Calculated properties

r²SCAN+rVV10 predicts that SrYb2I6 [P-62m] has a density of 6.25 g/cm³, an energy above competing phases of 130 meV/atom and a cohesive energy of 3.36 eV/atom. r2SCAN gives TbBS₃ [No. 33] a largest coupling of a longitudinal thickness vibration of 0.8 %, a largest longitudinal piezoelectric strain coefficient of 2.9 pC/N, a largest longitudinal piezoelectric stress coefficient of 0.32 C/m², a largest transverse coefficient e31,f of a clamped film of 0.25 C/m², a largest longitudinal piezoelectric voltage coefficient of 26.3 mV m/N and a largest harvesting figure e31,f²/ε of 0.6 GPa. r2SCAN gives CsAu(IO3)4 [P1] a density of 5.27 g/cm³, an energy above competing phases of 10 meV/atom and a cohesive energy of 2.85 eV/atom. r²SCAN+rVV10 predicts that K3Cu3Bi2 [R-3m] has a density-of-states mass of the electrons of 0.54 mₑ, an electron mass in the lightest direction of 0.25 mₑ, an electron mass in the heaviest direction of 2.15 mₑ, an electrons' distance to the next band at their edge of 0.87 eV, a density-of-states mass of the holes of 5.87 mₑ and a hole mass in the lightest direction of 0.45 mₑ. Measurements on TaSbO4 (Pna21) find a band gap of 3.7 eV (powder, diffuse reflectance). DD-r²SCANH with spin-orbit coupling predicts that stibiotantalite (TaSbO₄) has a calculated band gap of 4.67 eV. In experiments on unstrained MgKF3 (perovskite, Pm-3m), the density is 3.15 g/cm³ (single crystal, 293 K, bulk density). PBE predicts that cubic perovskite MgKF₃ (ε_biax = +1% in the (110) plane) has a density of 2.977 g/cm³, a mean distance to the nearest neighbour of 2.194 Å, a shortest distance from Mg to its first shell of neighbours of 2.027 Å, a longest distance from Mg to its first shell of neighbours of 2.043 Å and a strain normal to the (110) plane of -0.595 %. r2SCAN gives TiRh9 [P4/m] a volume of 13.8 Å³/atom. r²SCAN linear response, mean field predicts that CoMg₃O₄ [No. 221] (transition: Néel) has a mean-field Néel temperature by linear response of 556 K. PW91 gives α-Sc a lowest optical phonon at the zone centre (negative if imaginary) of 132.5 cm⁻¹. r2SCAN gives Ru₂GeTi [No. 123] a mean Fermi velocity of 3.557 10⁵ m/s. r2SCAN gives Ge₂SiO₆ [No. 5] a net moment of 0.00 μB/atom. r²SCAN+D4 predicts that SiPBr [No. 31] has a net moment of 0.00 μB/atom.